Simulation summary

1. orthorhombic TlCdBrCl2 (space group #63): r2SCAN+rVV10 energy above hull 84 meV/atom, cohesive energy 2.74 eV/atom, density 5.32 g/cm³, formation energy with spin-orbit coupling -1.141 eV/atom
2. Tl2SiSe3 (space group P-1): r2SCAN with spin–orbit coupling undoped conductivity over relaxation time (best conducting, 900 K) 0.00055 ×10¹⁸ per Ω m s, undoped conductivity over relaxation time (second, 900 K) 0.00043 ×10¹⁸ per Ω m s, undoped conductivity over relaxation time (third, 900 K) 0.00028 ×10¹⁸ per Ω m s
3. rhombohedral Mg2Pd4SnSb (space group #166): r2SCAN (remark: metallic, and in good metals electrons carry most of the heat) bulk over shear modulus 3.40, longitudinal sound speed 4.35 km/s, transverse sound speed 2.00 km/s, mean sound speed 2.25 km/s, Debye temperature 261 K, minimum lattice thermal conductivity 0.71 W/(m K)
4. rhombohedral GaAlO3 (space group #155): r2SCAN energy above hull 20 meV/atom, cohesive energy 5.67 eV/atom, density 5.30 g/cm³
5. trigonal BiGeSbO6 (space group #163): r2SCAN field gradient Vzz (Bi) -10.3 ×10²¹ V/m², field gradient's asymmetry (Bi) 0.00, quadrupole coupling size (Bi) 105 MHz, highest NQR line (Bi) 17.5 MHz, field gradient Vzz (Ge) 1.48 ×10²¹ V/m², field gradient's asymmetry (Ge) 0.00
6. orthorhombic NbNiCu (space group #44): r2SCAN mean Bader charge (Nb) 0.96 e, mean Bader charge (Ni) -0.55 e, mean Bader charge (Cu) -0.41 e
7. CsAgCrCl6 (space group C2): r2SCAN+U+rVV10 shifted to the HSE06 gap calculated onset above band gap 0.05 eV, onset of direct absorption at 10 per μm 2.25 eV, direct absorption at 589 nm 1.6 per μm, efficiency of an ideal solar cell 0.5 μm thick by direct absorption 21.8 %
8. triclinic Na2AgCuF8 (space group #2): r2SCAN volume 13.7 Å³ per atom
9. As2SeS2 (space group R-3m): HSE06+D3 magnetic moment 0.00 μB per atom
10. Ba3Zn2Sn4 (space group C2/m): PBEsol bulk modulus 40 GPa
11. monoclinic La3Fe2In3 (space group #12): r2SCAN formation energy -0.30 eV per atom
12. FeSi-type ruthenium monosilicide, uniaxial [110] strain of -0.5%: r2SCAN volume 13.0 Å³ per atom
13. TiO1.938Se0.062 (space group Pbca), random alloy: r2SCAN mixing energy 53.5 meV/atom, interaction parameter 2.652 eV per shared site, density 4.18 g/cm³, volume above Vegard's law 0.7 %
14. monoclinic Y2Pd2Al3 (space group #12): r2SCAN mean Bader charge (Y) 1.61 e, mean Bader charge (Pd) -2.61 e, mean Bader charge (Al) 0.67 e
15. orthorhombic NbW2Mo (space group #71): r2SCAN field gradient Vzz (Nb) -1.83 ×10²¹ V/m², field gradient's asymmetry (Nb) 0.69, quadrupole coupling size (Nb) 14.1 MHz, highest NQR line (Nb) 2.26 MHz, field gradient Vzz (W) -6.45 ×10²¹ V/m², field gradient's asymmetry (W) 0.71
16. Cd2Sn2P3Sb (space group C2): mBJ hole mass (harmonic mean over directions) 0.175 m_e
17. trigonal BaCuTeO6 (space group #149): r2SCAN mean phonon frequency (Ba) 92 cm-1, mean phonon frequency (Cu) 287 cm-1, mean phonon frequency (Te) 234 cm-1, mean phonon frequency (O) 429 cm-1
18. orthorhombic YMnAl2 (space group #63): r2SCAN interband ε2 (0.5 eV) 32, interband ε2 (0.75 eV) 27, interband ε2 (1 eV) 19, interband ε2 (1.25 eV) 21, interband ε2 (1.5 eV) 26, interband ε2 (2 eV) 22
19. orthorhombic KFeZrS3 (space group #63): r2SCAN magnetisation 0.27 T, spin polarisation at Fermi level -100 %
20. trigonal CsOs(PO4)2 (space group #147): r2SCAN electron effective mass 3.40 electron masses
21. KTP-type KSnO(PO4), Pr-on-K substitution (PrK), Wyckoff site 4a, x = 0.13, y = 0.78, z = 0.26: r2SCAN with HSE06 band edges (remark: further charges may be stable) zero phonon line (hole capture at charge 0) 3.46 eV, relaxation energy (hole capture at charge 0) 1.57 eV, mean phonon energy (hole capture at charge 0) 58 meV, classical barrier to nonradiative capture (hole capture at charge 0) 0.57 eV, emission peak if radiative (hole capture at charge 0) 1.89 eV, emission width at 300 K (hole capture at charge 0) 0.79 eV
22. orthorhombic Ni3VTe2Se2(310) surface (space group #35), Ni (out of Ni2V) termination above Se (out of TeSe), Te (out of TeSe) and Ni2V: r2SCAN work function 4.93 eV
23. tetragonal Y5Pd2Sn (space group #140): r2SCAN states at the Fermi level per eV per atom of its element (Y 4d) 1.09, states at the Fermi level per eV per atom of its element (Pd 4d) 0.14, states at the Fermi level per eV per atom of its element (Sn 5s) 0.018, states at the Fermi level per eV per atom of its element (Sn 5p) 0.25
24. rhombohedral PmBN2 (space group #167): r2SCAN distance to the next valence band 0.00 eV
25. monoclinic Cs3Tb2YTe6 (space group #12): r2SCAN+rVV10 distance to the next valence band 0.00 eV
26. Co2PdP (space group Cmcm): r2SCAN field gradient Vzz (Co) 2.70 ×10²¹ V/m², field gradient's asymmetry (Co) 0.30, quadrupole coupling size (Co) 27.4 MHz, highest NQR line (Co) 5.83 MHz, field gradient Vzz (P) 2.38 ×10²¹ V/m², field gradient's asymmetry (P) 0.98
27. Ti2FeCoSb2 (space group P-4m2): r2SCAN sizes of spin moments (with spin-orbit coupling, Ti) 0.46 μB, sizes of spin moments (with spin-orbit coupling, Fe) 1.84 μB
28. tetragonal LaBi2O4Te (space group #123): r2SCAN wavelength (dip in reflectance) 670 nm, reflectance (dip in reflectance) 11 %
29. monoclinic Sn2Pt2S7Te (space group #8): PBEsol (remark: doubtful) static dielectric constant 14.3
30. CsMnI2Cl (space group P4/mmm): r2SCAN+U+rVV10 quadrupole coupling size (Mn) 23.2 MHz, highest NQR line (Mn) 6.96 MHz, field gradient Vzz (I) 31.9 ×10²¹ V/m², field gradient's asymmetry (I) 0.18, quadrupole coupling size (I) 531 MHz, highest NQR line (I) 158 MHz
31. rock-salt GaN (space group Fm-3m), -1% biaxial strain in the (111) plane: HSE06 (remark: without LO-TO splitting) highest zone-center phonon 282 cm⁻¹; vs measured: unstrained GaN (F-43m): highest zone-centre phonon 552 cm⁻¹
32. orthorhombic SrY2O4 (strontium yttrium oxide) (space group #63), (001) surface plane, SrO termination above O and, on the other side, O termination above Y: r2SCAN mean surface energy 1.14 J/m², filled surface states above valence top 0.32 eV, mean tensile surface stress averaged over directions -1.2 N/m